Calculated properties

scandium bismuth telluride (Sc6Bi5Te) (C2/m, #12) by r2SCAN+rVV10 => enthalpy of formation -0.95 eV atom⁻¹
film of orthorhombic Cu3Sn(021) on rhombohedral Bi2Te3(0001) by r2SCAN+rVV10 => d_min (film–substrate) 2.63 angstrom
Zr2TiS3Br3 (Pmmn), wavelength: 633, thickness: 10 by r2SCAN+rVV10 => lowest of the three principal plasma energies 0.39 eV, plasma frequency anisotropy ωp,mid/ωp,max along the principal axes 0.66, width of the transparency window above the lowest plasmon 0.21 eV, reflectance R at λ = 633 nm 26 %, −ε′/ε″ (633 nm) 0.00, CIELAB L* 51
HT-CoLiO2 by vdW-DF3-opt2 => modulus of elasticity in shear (isotropic) 91.8 GPa, isotropic Young's modulus 230 GPa, ν (polycrystalline) 0.253, elastic stiffness c11 361 GPa, elastic stiffness c12 106 GPa, elastic stiffness c13 70.6 GPa; vs expt.: shear modulus = 80 GPa (pulse-echo ultrasound), Young's modulus = 191 GPa (nanoindentation), Poisson's ratio = 0.24 (pulse-echo ultrasound)
L10 NiFe (P4/mmm, #123) by r²SCAN => enthalpy of formation -0.10 eV atom⁻¹
intermetallic Mg6Pt2Au (P-3m1, #164) by r²SCAN => free-carrier plasma frequency 5.82 eV, Fermi velocity vF (rms) 8.51 ×10⁵ m/s, product of resistivity and mean free path 13.1 ×10⁻¹⁶ Ω m², minimum plasma frequency 4.47 eV, ωp,max 6.39 eV, ρ0λ along the best axis 11.3 ×10⁻¹⁶ Ω m²
uranium oxide (UO2) (Fm-3m, #225) by PBEsol => enthalpy of formation -3.28 eV atom⁻¹; vs expt.: formation enthalpy = -1084 kJ/mol (CaF2 type, 298 K)
cobalt indium titanium sulfide (CoInTiS3) (P2_1/m, #11) by r²SCAN => shear modulus of elasticity 22.0 GPa, Young's modulus 53.5 GPa, Poisson coefficient 0.22, crystal density 4.29 g/cc, inverse volume compressibility 26.0 GPa, universal elastic anisotropy index 2.6
Li3Ni4O8 (C2/m) by HSE06 => calculated band gap 1.80 eV
SnBaSiSe4 (P2_1/m, #11) by r2SCAN+rVV10 => number of electrons in occupied 5p states per Ba atom 6.0, centre of gravity of the occupied Ba 5p states with respect to the top of the valence band -12.81 eV, number of electrons in occupied 5s states per Sn atom 1.9, centre of gravity of the occupied Sn 5s states with respect to the top of the valence band -5.13 eV, number of electrons in occupied 5p states per Sn atom 1.6, number of electrons in occupied 3p states per Si atom 2.3
AgZn2GaS4 (I-42m) by r²SCAN => pressure coefficient dω/dp of the highest optical phonon 6.9 cm-1/GPa, mode Grüneisen parameter of the highest-frequency phonon 1.43, lowest mode Grüneisen parameter γi, excluding modes below 50 cm-1 -1.3, bulk modulus 75 GPa
calcium palladium copper phosphide (Ca2PdCu3P4) (P-4m2, #115) by r²SCAN => ε1 at 633 nm -1.4, imaginary relative permittivity (2nk) at 633 nm 5.8
Cu2B2SeS3 (C2), interstitial H by HSE06 => (+/−) transition level above the valence band 0.88 eV, (+/−) transition level below the conduction band 1.69 eV
intermetallic Sc2Mn3Ir (P6_3/mmc, #194) by r²SCAN => DOS at the Fermi level (SOC included) 0.81 per eV per atom, cohesive energy Ec including the spin-orbit interaction 4.47 eV atom⁻¹
L12 AlCu3 (Pm-3m, #221) by r²SCAN => ħω_max 39 meV
Li2Si2O5 (Ccc2, #37) by r²SCAN => crystal density 2.46 g/cc, energy above the lowest-energy combination of other phases -2 meV per atom, atomization energy per atom 5.80 eV atom⁻¹; vs expt.: density = 2.454 g/cm³ (orthorhombic)
Sr3In2As4 (C2/m) by r2SCAN + SOC => energy separation of the spin-split valence bands 0.00 meV, valence-band spin-splitting coefficient α 0.00 eV Å, CB spin splitting 0.00 meV, spin-splitting strength α in the conduction band 0.00 eV Å
yttrium ruthenium gallium silicide (YRu2GaSi) (I4mm, #107) by PBEsol => atomic volume 16.9 A^3/atom
amorphous Ta–Al–Y–O (22.1 at.% Ta, 5.3 at.% Al, 3.7 at.% Y and 68.8 at.% O) by r2SCAN+rVV10 (remark: a learned potential made the glass; this method failed its lab check; its conductivities tend to be low) => κAF at 600 K 0.811 W/mK
ordered W0.75Mo0.25S2 (P-6m2, #187), interstitial H atom (H_i) by the study of a defect in HSE06 (with r2SCAN+rVV10's lattice and size correction) => donor level below the CBM (HSE06) 0.43 eV, defect acceptor ionization energy EA − EV calculated with HSE06 1.16 eV, deepest defect transition level measured from the nearer of the VBM and CBM (HSE06) 0.43 eV, H⁺ interstitial formation energy at the valence band edge with respect to gas-phase H2 (HSE06 hybrid functional) 1.51 eV
ZrRu2 (Fd-3m), 99Ru Mössbauer spectrum by r²SCAN => ruthenium isomer shift referenced to metallic ruthenium 0.17 mm/s
FeAl2(PO4)3 (P1) by r2SCAN+U => shortest P–O bond length 1.53 angstrom, shortest Al–O bond length 1.74 angstrom, shortest Fe–O bond length 1.86 angstrom
Pb3CdS4 (Pmmm) by SevenNet-l3i5 (machine-learned potential) => arithmetic mean of the Voigt and Reuss shear moduli 25.01 GPa, isotropic Young's modulus in the Voigt–Reuss–Hill (VRH) scheme 65.66 GPa, Poisson's ratio from the Hill-averaged bulk and shear moduli 0.313, vL (polycrystal) 3.616 km s⁻¹, transverse elastic wave velocity in the polycrystal 1.887 km s⁻¹, θD from the mean sound velocity 213.6 K
titanium indium bismuth nitride (Ti4InBiN2) (P-6m2, #187) by r²SCAN => bare conduction-electron plasma energy Ep 4.17 eV, smallest principal Drude plasma energy ħω_p 2.02 eV, lowest volume plasmon energy Ep 14.75 eV, −ε′/ε″ (633 nm) 0.15, percentage of solar radiation absorbed by an opaque slab 41 %, VLT (10 nm film) 25 %
barium calcium zinc phosphide (BaCaZnP2) (Cmc2_1, #36), Zn-site Fe (Fe_Zn) by r2SCAN+rVV10 with HSE06 band edges => emission FWHM at 300 K for electron capture in charge state +1 0.27 eV
TaTeCl9 (P-1, #2) by r2SCAN+rVV10 => elastic constant C45 1.1 GPa, elastic constant C46 -0.3 GPa, elastic constant C56 -0.3 GPa
manganese molybdenum oxide (Mn3MoO6) (R3, #146) by r2SCAN+U => crystal density 5.21 g/cc, energy above the lowest-energy combination of other phases 48 meV per atom
intermetallic Ba2Pd6GaAl(11-20) surface (R-3, #148), 13.3 Å thick film by PET-OMat-S (machine-learned potential) => specific surface energy 0.87 J/m2
calcium silver tantalum sulfide (CaAgTaS4) (Cmcm, #63) by r2SCAN+rVV10 => vib. free energy (50 K) 34 meV per atom, vib. free energy (100 K) 29 meV per atom, vib. free energy (200 K) 7 meV per atom, vib. free energy (298 K) -25 meV per atom, vib. free energy (600 K) -164 meV per atom, vib. free energy (1000 K) -407 meV per atom
Pr3Yb3B5O15 (P6_3mc, #186) by HSE06 => crystal density 6.65 g/cc, energy above the lowest-energy combination of other phases 35 meV per atom
intermetallic Tm3Ir (Pnma, #62) by r²SCAN (remark: metallic, and in good metals electrons carry most of the heat) => B/G ratio 2.65, longitudinal sound velocity 3.06 km s⁻¹, transverse speed of sound 1.53 km s⁻¹, Debye-averaged speed of sound 1.72 km s⁻¹, Debye temperature θD 175 K, amorphous limit of the lattice thermal conductivity 0.40 W/mK
intermetallic HfZrRh2Bi2 (Pm, #6) by r²SCAN => B/G ratio 2.39, longitudinal sound velocity 4.32 km s⁻¹, transverse speed of sound 2.24 km s⁻¹, Debye-averaged speed of sound 2.51 km s⁻¹, Debye temperature θD 267 K, amorphous limit of the lattice thermal conductivity 0.63 W/mK